- Mg(NO₃)₂ (space group Pa3̄): r2SCAN meta-GGA highest phonon frequency ω_max 1515 cm-1, maximum ωLO(Γ) 1511 cm-1, mean vibrational frequency 580 cm-1, Debye temperature from the first moment of the phonon density of states 1113 K, width of the largest phonon bandgap 361 cm-1, E_ZPE 107.9 meV atom⁻¹
- SrVO3 (space group I4/mcm): r²SCAN+U (remark: may be too low, without LO-TO splitting) highest phonon frequency ω_max 761 cm-1
- SrYAgTe2S (space group Cmcm): r²SCAN+rVV10 highest phonon frequency ω_max 270 cm-1, maximum ωLO(Γ) 264 cm-1, mean vibrational frequency 121 cm-1, Debye temperature from the first moment of the phonon density of states 232 K, width of the largest phonon bandgap 0 cm-1, E_ZPE 22.5 meV atom⁻¹
- 3R-CaSi2 (space group R-3m): r2SCAN meta-GGA highest phonon frequency ω_max 428 cm-1, mean vibrational frequency 249 cm-1, Debye temperature from the first moment of the phonon density of states 478 K, width of the largest phonon bandgap 79 cm-1, E_ZPE 46.3 meV atom⁻¹, specific isochoric heat capacity cv at T = 298 K 0.681 kJ/(kg K)
- RbY(SeO₃)₂ (space group Pnma): r2SCAN meta-GGA highest phonon frequency ω_max 885 cm-1, maximum ωLO(Γ) 885 cm-1, mean vibrational frequency 324 cm-1, Debye temperature from the first moment of the phonon density of states 621 K, width of the largest phonon bandgap 217 cm-1, E_ZPE 60.2 meV atom⁻¹
- A-type Y₂O₃: r2SCAN meta-GGA highest phonon frequency ω_max 649 cm-1, maximum ωLO(Γ) 649 cm-1, mean vibrational frequency 315 cm-1, Debye temperature from the first moment of the phonon density of states 605 K, width of the largest phonon bandgap 0 cm-1, E_ZPE 58.6 meV atom⁻¹ [experiment: Y2O3 (bixbyite, Ia-3): Debye temperature 460 K]
- SrCaMgP₂ (space group Cmc2₁): r²SCAN+rVV10 highest phonon frequency ω_max 394 cm-1, maximum ωLO(Γ) 394 cm-1, mean vibrational frequency 202 cm-1, Debye temperature from the first moment of the phonon density of states 387 K, width of the largest phonon bandgap 0 cm-1, E_ZPE 37.5 meV atom⁻¹
- La₂CoHfO₆ (space group P2₁/c): r²SCAN+U highest phonon frequency ω_max 692 cm-1, mean vibrational frequency 293 cm-1, Debye temperature from the first moment of the phonon density of states 561 K, width of the largest phonon bandgap 58 cm-1, E_ZPE 54.4 meV atom⁻¹, specific isochoric heat capacity cv at T = 298 K 0.337 kJ/(kg K)
- francisite-type ErCu₃O₂(SeO₃)₂Cl: r2SCAN meta-GGA highest phonon frequency ω_max 825 cm-1, maximum ωLO(Γ) 825 cm-1, mean vibrational frequency 331 cm-1, Debye temperature from the first moment of the phonon density of states 636 K, width of the largest phonon bandgap 47 cm-1, E_ZPE 61.6 meV atom⁻¹
- Ni₃PtO₂(BO₃)₂ (space group C2/m): r²SCAN+U highest phonon frequency ω_max 1524 cm-1, maximum ωLO(Γ) 1473 cm-1, mean vibrational frequency 491 cm-1, Debye temperature from the first moment of the phonon density of states 941 K, width of the largest phonon bandgap 175 cm-1, E_ZPE 91.2 meV atom⁻¹
- olivine-type LiScGeO₄: r2SCAN meta-GGA highest phonon frequency ω_max 868 cm-1, maximum ωLO(Γ) 868 cm-1, mean vibrational frequency 384 cm-1, Debye temperature from the first moment of the phonon density of states 737 K, width of the largest phonon bandgap 54 cm-1, E_ZPE 71.4 meV atom⁻¹
- TiOBr (space group Pmmn): r²SCAN+U+rVV10 highest phonon frequency ω_max 749 cm-1, maximum ωLO(Γ) 704 cm-1, mean vibrational frequency 267 cm-1, Debye temperature from the first moment of the phonon density of states 513 K, width of the largest phonon bandgap 0 cm-1, E_ZPE 49.7 meV atom⁻¹
- SrRuTeO₆ (space group P312): r2SCAN meta-GGA highest phonon frequency ω_max 702 cm-1, maximum ωLO(Γ) 696 cm-1, mean vibrational frequency 360 cm-1, Debye temperature from the first moment of the phonon density of states 691 K, width of the largest phonon bandgap 42 cm-1, E_ZPE 66.9 meV atom⁻¹
- AgRhF₇ (space group Pnma): r2SCAN meta-GGA highest phonon frequency ω_max 723 cm-1, maximum ωLO(Γ) 723 cm-1
- SrAg₂O₃ (space group Pmmn): r2SCAN meta-GGA (remark: has imaginary modes; may be too low, without LO-TO splitting) highest phonon frequency ω_max 518 cm-1
- Sr2ScSbO6 (space group P21/c): r2SCAN meta-GGA highest phonon frequency ω_max 779 cm-1, mean vibrational frequency 326 cm-1, Debye temperature from the first moment of the phonon density of states 626 K, width of the largest phonon bandgap 89 cm-1, E_ZPE 60.6 meV atom⁻¹, specific isochoric heat capacity cv at T = 298 K 0.452 kJ/(kg K)
- orthorhombic OsB₂: r2SCAN meta-GGA highest phonon frequency ω_max 860 cm-1, mean vibrational frequency 471 cm-1, Debye temperature from the first moment of the phonon density of states 903 K, width of the largest phonon bandgap 204 cm-1, E_ZPE 87.5 meV atom⁻¹, specific isochoric heat capacity cv at T = 298 K 0.228 kJ/(kg K) [experiment: Debye temperature 550 K (orthorhombic, ceramic, calorimetric, heat capacity)]
- Al₂SnO₄ (space group Ama2): r2SCAN meta-GGA highest phonon frequency ω_max 994 cm-1, maximum ωLO(Γ) 994 cm-1, mean vibrational frequency 421 cm-1, Debye temperature from the first moment of the phonon density of states 808 K, width of the largest phonon bandgap 67 cm-1, E_ZPE 78.3 meV atom⁻¹
- Ca2BiF (space group P21/c): r²SCAN+rVV10 highest phonon frequency ω_max 379 cm-1, maximum ωLO(Γ) 370 cm-1, mean vibrational frequency 172 cm-1, Debye temperature from the first moment of the phonon density of states 329 K, width of the largest phonon bandgap 0 cm-1, E_ZPE 31.9 meV atom⁻¹
- La(SO₄)Cl (space group P2₁/c): r2SCAN meta-GGA highest phonon frequency ω_max 1275 cm-1, maximum ωLO(Γ) 1272 cm-1, mean vibrational frequency 425 cm-1, Debye temperature from the first moment of the phonon density of states 815 K, width of the largest phonon bandgap 327 cm-1, E_ZPE 79.0 meV atom⁻¹
- AlWO₄ (space group C2/m): r²SCAN+U highest phonon frequency ω_max 912 cm-1, maximum ωLO(Γ) 900 cm-1, mean vibrational frequency 445 cm-1, Debye temperature from the first moment of the phonon density of states 854 K, width of the largest phonon bandgap 0 cm-1, E_ZPE 82.8 meV atom⁻¹
- AuScTe₂ (space group P4̄2₁m): r²SCAN+rVV10 highest phonon frequency ω_max 234 cm-1, maximum ωLO(Γ) 233 cm-1
- HgZnO₂ (space group I4̄2d): r2SCAN meta-GGA (remark: has imaginary modes; may be too low, without LO-TO splitting) highest phonon frequency ω_max 533 cm-1
- K2Cu(SO4)Cl2 (space group Pnma): r2SCAN meta-GGA highest phonon frequency ω_max 1236 cm-1, maximum ωLO(Γ) 1225 cm-1, mean vibrational frequency 335 cm-1, Debye temperature from the first moment of the phonon density of states 643 K, width of the largest phonon bandgap 298 cm-1, E_ZPE 62.3 meV atom⁻¹
- K2TeCl6 (space group P21/c): r²SCAN+rVV10 highest phonon frequency ω_max 299 cm-1, maximum ωLO(Γ) 299 cm-1, mean vibrational frequency 131 cm-1, Debye temperature from the first moment of the phonon density of states 252 K, width of the largest phonon bandgap 57 cm-1, E_ZPE 24.5 meV atom⁻¹
- cubic Zr₂C (space group Fd3̄m): r2SCAN meta-GGA highest phonon frequency ω_max 609 cm-1, mean vibrational frequency 304 cm-1, Debye temperature from the first moment of the phonon density of states 584 K, width of the largest phonon bandgap 244 cm-1, E_ZPE 56.6 meV atom⁻¹, specific isochoric heat capacity cv at T = 298 K 0.314 kJ/(kg K)
- HfNiGe (space group F4̄3m): r2SCAN meta-GGA highest phonon frequency ω_max 274 cm-1, maximum ωLO(Γ) 274 cm-1, mean vibrational frequency 184 cm-1, Debye temperature from the first moment of the phonon density of states 352 K, width of the largest phonon bandgap 19 cm-1, E_ZPE 34.2 meV atom⁻¹
- SrVO₃Cl (space group Pnma): r2SCAN meta-GGA highest phonon frequency ω_max 1041 cm-1, maximum ωLO(Γ) 1041 cm-1, mean vibrational frequency 329 cm-1, Debye temperature from the first moment of the phonon density of states 630 K, width of the largest phonon bandgap 221 cm-1, E_ZPE 61.1 meV atom⁻¹
- LuCuO3 (space group Pnma): r2SCAN meta-GGA highest phonon frequency ω_max 675 cm-1, maximum ωLO(Γ) 675 cm-1, mean vibrational frequency 344 cm-1, Debye temperature from the first moment of the phonon density of states 660 K, width of the largest phonon bandgap 0 cm-1, E_ZPE 64.0 meV atom⁻¹
- ZnMn3O7 (space group R-3): r²SCAN+U highest phonon frequency ω_max 729 cm-1, maximum ωLO(Γ) 713 cm-1, mean vibrational frequency 426 cm-1, Debye temperature from the first moment of the phonon density of states 817 K, width of the largest phonon bandgap 0 cm-1, E_ZPE 79.2 meV atom⁻¹
- wurtzite MnO (space group P63mc): r²SCAN+U highest phonon frequency ω_max 541 cm-1, maximum ωLO(Γ) 541 cm-1, mean vibrational frequency 294 cm-1, Debye temperature from the first moment of the phonon density of states 565 K, width of the largest phonon bandgap 113 cm-1, E_ZPE 54.8 meV atom⁻¹ [experiment: MnO (Fm-3m): Debye temperature 534 K (300 K, from elastic constants, derived from measured elastic moduli at T); MnO (rocksalt, Fm-3m): zone-centre LO phonon 552 cm⁻¹ (298 K, IR reflectance)]
- Hf₃Ni₄Bi₂Sb₂ (space group I4̄2m): r2SCAN meta-GGA highest phonon frequency ω_max 243 cm-1, maximum ωLO(Γ) 243 cm-1, mean vibrational frequency 154 cm-1, Debye temperature from the first moment of the phonon density of states 296 K, width of the largest phonon bandgap 25 cm-1, E_ZPE 28.7 meV atom⁻¹